Computed values

When C4H12Br4FeN in No. 216 is calculated with SevenNet-l3i5+D3(BJ) (machine-learned potential), the B0 is 8 GPa.

We ran PET-OMAD-S (machine-learned potential) on BaLi2Na2P2 in No. 166 and found that its B0 is 34 GPa.

When Cr2PdSe4 in No. 227 is calculated with r2SCAN meta-GGA, the B0 is 81 GPa.

When C2Cr2NNb in No. 38 is calculated with PET-OMat-S (machine-learned potential), the B0 is 328 GPa.

When YB6 (yttrium hexaboride) in No. 221 is calculated with revTPSS, the B0 is 177 GPa. Experiment gives it a bulk modulus of 165.9 GPa (cubic CaB6-type, 300 K, synchrotron X-ray diffraction in diamond anvil cell).

We ran r2SCAN meta-GGA on N6OP4 in No. 58 and found that its B0 is 165 GPa.

We ran PET-OMAD-S (machine-learned potential) on AlAs2In4P3 in No. 44 and found that its B0 is 62 GPa.

We ran PET-OMat-S (machine-learned potential) on Al4S2SiSn in No. 82 and found that its B0 is 56 GPa.

When Cr2Ni9Sn in No. 123 is calculated with r2SCAN meta-GGA, the B0 is 191 GPa.

When La4O4Se3 in No. 38 is calculated with r2SCAN meta-GGA, the B0 is 81 GPa.

We ran r2SCAN meta-GGA on Hf2Ni3Si4 in No. 64 and found that its B0 is 192 GPa.

When ZnTiF6·6H2O in No. 148 is calculated with r2SCAN+rVV10, the B0 is 8 GPa.